Computed values

We ran BEEF-vdW on ordered Mg0.5Cd0.5Te (R3m, #160) (-1% uniaxial strain along [0001]) and found that its energy relative to the unstrained cell is 0.546 meV/atom and its uniaxial stress, positive in tension is -0.431 GPa.
As measured, SrMoO4 (I41/a) has a thermal conductivity of 4.04 W/(m K) (in the basal plane, 295 K, quoted from Flournoy and Brixner 1965). When strontium molybdate (Cmcm, #63) is calculated with DFT (PBEsol), the lowest optical phonon at the zone centre (negative if imaginary) is 33.83 cm⁻¹, the mean lattice thermal conductivity at 300 K is 3.088 W/(m K) and the mean lattice thermal conductivity at 300 K with a single isotope of each element is 3.101 W/(m K).
We ran r²SCAN+rVV10 on Cs3LaBi2Se6 (C2/m, #12) and found that its energy above hull is 0.0 meV/atom, its cohesive energy is 3.64 eV/atom, its density is 5.77 g/cm³ and its formation energy with spin-orbit coupling is -1.263 eV/atom.
When InAl3Sb2P2 (P3m1, #156) (+1.5% uniaxial strain along [1-100], other dimensions held) is calculated with PET-MAD-S 1.6 (machine-learned potential) (remark: without LO-TO splitting), the highest zone-center phonon frequency is 422 cm-1.